First-principles data

Ir1 P1 Rh1 (F-43m, no. 216) by r²SCAN -> calculated band-gap energy 0.00 eV
Ce2 La2 O5 Se2 (I4/mmm, no. 139) by r²SCAN -> in-plane (ab) hole effective mass 0.56 m₀
ordered Hg0.5Zn0.5Te (I-42d, no. 122), holes by r2SCAN + SOC (remark: The undoped crystal's own electrons and holes change the coefficient by 10 μV/K or more up to 10¹⁸ per cm³ at 600 K and up to 10¹⁹ at 900 K, and the second set's often at heavier doping and lower temperature too. Those values, of which some even have their sign reversed, hang on the gap, and on giving electrons and holes the same relaxation time. r2SCAN usually makes a gap too narrow. HSE06 gives these bands a gap of 0.79 eV) -> highest power factor normalised by the relaxation time at 300 K 5.0 ×10¹⁰ W/(m K² s), highest power factor normalised by the relaxation time at 600 K 14 ×10¹⁰ W/(m K² s), highest power factor normalised by the relaxation time at 900 K 27 ×10¹⁰ W/(m K² s)
Bi6 Ca4 O13 (Amm2, no. 38) by r²SCAN -> bulk modulus 64 GPa
Ta1 Ti2 Zr1 (P4/mmm, no. 123) by r²SCAN -> bare Drude plasma energy 3.62 eV, lowest principal unscreened plasma frequency 3.18 eV, lowest plasmon excitation energy 17.73 eV, LSPR quality factor −ε′/ε″ (λ = 633 nm) 0.17, total solar absorptance of an opaque surface 41 %, luminous transmittance of a 10 nm thick film 31 %
Ga1 N3 Sc2 (Imm2, no. 44) by r²SCAN -> calculated direct band gap 0.44 eV
C24H28N2O6 (P-1, no. 2) by r2SCAN+rVV10 -> Pugh's ratio B/G 2.42, v_l 3.83 km/s, transverse wave speed c_T 1.98 km/s, average sound speed v_avg 2.21 km/s, Θ_D 321 K, amorphous limit of the lattice thermal conductivity 1.0 W/m·K
ZrCuSiAs-type LaZnAsO, calculated at 600 K by r²SCAN -> median phonon group velocity (heat-carrying modes, minimum-κ direction) 1.8 km/s, median relaxation time of heat-carrying phonons along the lowest-κ direction 20 ps
C11H9FN2O2 (P-1) by r2SCAN+rVV10 -> stiffness coefficient c45 -1.2 GPa, stiffness coefficient c46 -3.2 GPa, stiffness coefficient c56 -1.8 GPa
Li2 O4 P1 Tl1 (I-42m, no. 121) by GAM (remark: without LO-TO splitting) -> highest-frequency Γ mode without LO–TO splitting 953 cm^-1
ordered Ba0.5Ca0.5ZnGa (P-3m1, no. 164) by r²SCAN -> mass per unit volume 5.120 g/cm3, average nearest-neighbor distance ⟨d_NN⟩ 2.868 angstrom, unit cell dimension a 4.575 angstrom, cell parameter along the c axis 8.009 angstrom, avg. NN distance at the Ca site (12 neighbors) 3.058 angstrom
Ca3AsN (Pnma), N vacancy by r2SCAN with HSE06 band edges (remark: further charges may be stable) -> zero-phonon line energy E_ZPL for capture of a hole by the defect with charge +1 0.90 eV, relaxation energy for hole capture in charge state +1 0.41 eV, mean phonon energy E_ph for capture of a hole by the +1 charge state 36 meV, lower limit of the Huang-Rhys parameter for hole capture at q = +1 11.5, classical barrier ΔE_b for non-radiative hole capture in the +1 charge state 0.15 eV, emission peak energy for radiative hole capture in charge state +1 0.49 eV
F-43m NbFeSb(110) on Fd-3m Ge(110) by r2SCAN+rVV10 -> work per unit area to separate the interface into two free surfaces 3.07 J m⁻², shortest interfacial contact distance 2.33 angstrom, interfacial dipole shift -0.113 eV
NaCl-type thorium nitride by r²SCAN -> luminous transmittance of a 10 nm thick film 68 %, mean ε2 over 800–2500 nm (interband only, no Drude term) 1.3
Al3 Fe1 N4 (P63mc, no. 186), (10-10) surface plane by PBEsol -> surface ionisation energy 5.06 eV
C8H18N2Te4 (C2/m, no. 12) by CHGNet 0.3.0+D3(BJ) (machine-learned potential) (remark: doubtful: it relaxed to a cell whose proportions differ from the given one's by over 8%) -> atomic volume 11.7 Å³/atom
amorphous Ta-Bi-Zn-Ti-O (cation ratio Ta:Bi:Zn:Ti = 58:25:9:8) by r2SCAN+rVV10 (remark: a learned potential made the glass) -> isochoric specific heat capacity from harmonic phonons at 100 K 0.136 kJ/(kg K), isochoric specific heat capacity from harmonic phonons at 150 K 0.192 kJ/(kg K), isochoric specific heat capacity from harmonic phonons at 200 K 0.235 kJ/(kg K), isochoric specific heat capacity from harmonic phonons at 250 K 0.268 kJ/(kg K), isochoric specific heat capacity from harmonic phonons at 300 K 0.292 kJ/(kg K), isochoric specific heat capacity from harmonic phonons at 400 K 0.323 kJ/(kg K)
Ba2CeNpS6 (P21/c) by r2SCAN+rVV10 -> E above hull 8 meV atom⁻¹, E_coh 5.41 eV atom⁻¹, mass per unit volume 5.01 g/cm3, heat of formation with spin-orbit effects included -2.198 eV atom⁻¹
monoclinic Ba2BiTaO6, Mg_Bi defect, site fraction 1/4 by HSE06 -> calculated max. energy gap near E_F 3.411 eV, calculated occupied-unoccupied gap 0.000 eV [lab value: Ba2BiTaO6 (R-3): band gap = 3.2 eV (film, 40 nm, optical absorption)]
Ca2 In1 Pd4 Si3 (P-4m2, no. 115) by r²SCAN -> Fermi-level density of states 0.46 per eV per atom
Pd3 Pt2 Zn2 (C2/m, no. 12) by r²SCAN -> spectral reflectance R(λ) at 450 nm 58 %, spectral reflectance R(λ) at 550 nm 62 %, spectral reflectance R(λ) at 633 nm 65 %, spectral reflectance R(λ) at 650 nm 65 %
calcium tellurate (I41/a, no. 88) by r²SCAN -> E above hull 56 meV atom⁻¹, E_coh 4.53 eV atom⁻¹, mass per unit volume 4.87 g/cm3, heat of formation with spin-orbit effects included -1.897 eV atom⁻¹
O4 Te1 Zn1 (C2/c, no. 15), calculated at 600 K by r²SCAN -> intragranular κ_lat along the a axis (grain size 100 nm) 2.8 W/m·K, intragrain lattice thermal conductivity along b for a grain size of 100 nm 1.7 W/m·K, c-axis κ_ph within one 100 nm crystallite 3.5 W/m·K
O4 Se1 Sr5 (C2/m, no. 12) by PBEsol -> atomic volume 19.9 Å³/atom